Computed values

O3-KCrS$_2$, double counting: following, kelvin: 600 by r²SCAN+DMFT at 600 K, paramagnetic -> DMFT-calculated electronic gap of the paramagnet 1.9 eV, max. long-lived local moment m$_z$ (DMFT, PM phase) 3.10 μB, largest DMFT instantaneous on-site magnetic moment (z component) 3.29 μB
Mn$_2$Fe$_3$Ga$_3$ [Cm], double counting: fixed, bands: pbesol, kelvin: 600 by PBEsol+DMFT at 600 K with a fixed double counting, paramagnetic -> DMFT-calculated electronic gap of the paramagnet 0.0 eV, max. long-lived local moment m$_z$ (DMFT, PM phase) 3.12 μB, largest DMFT instantaneous on-site magnetic moment (z component) 3.39 μB
MnV$_{11}$N$_6$H$_2$ [Cm], j: 0.73, double counting: following, bands: r2scan, kelvin: 600 by r²SCAN+DMFT at 600 K with J = 0.73 eV, paramagnetic -> DMFT-calculated electronic gap of the paramagnet 0.0 eV
NiPt$_5$Sb [P4/mmm] by PBEsol+DMFT at 600 K with a fixed double counting, paramagnetic -> DMFT-calculated electronic gap of the paramagnet 0.0 eV, ratio of the DMFT effective mass to the band mass 1.40, DMFT Sommerfeld coefficient per mole of formula units 20.9 mJ/(mol K²), largest DMFT instantaneous on-site magnetic moment (z component) 1.07 μB, max. long-lived local moment m$_z$ (DMFT, PM phase) 0.50 μB
Ti$_5$Ga$_4$ [P6$_3$/mcm], double counting: fixed, bands: pbesol, kelvin: 600 by PBEsol+DMFT at 600 K with a fixed double counting, paramagnetic -> DMFT-calculated electronic gap of the paramagnet 0.0 eV, ratio of the DMFT effective mass to the band mass 1.26, DMFT Sommerfeld coefficient per mole of formula units 35.0 mJ/(mol K²), max. long-lived local moment m$_z$ (DMFT, PM phase) 0.34 μB, largest DMFT instantaneous on-site magnetic moment (z component) 1.671 μB
ThCr2Si2-type BaCo2As2 [I4/mmm], double counting: fixed, kelvin: 600 by r²SCAN+DMFT at 600 K with a fixed double counting, paramagnetic -> DMFT-calculated electronic gap of the paramagnet 0.0 eV, ratio of the DMFT effective mass to the band mass 1.47; vs experiment: BaCo2As2 (I4/mmm): band gap = 0 eV (a metal, no gap)
Sc2Mn2Fe15 [R-3m], double counting: fixed, bands: pbesol, kelvin: 600 by PBEsol+DMFT at 600 K with a fixed double counting, paramagnetic -> DMFT-calculated electronic gap of the paramagnet 0.0 eV, max. long-lived local moment m$_z$ (DMFT, PM phase) 3.20 μB, largest DMFT instantaneous on-site magnetic moment (z component) 3.47 μB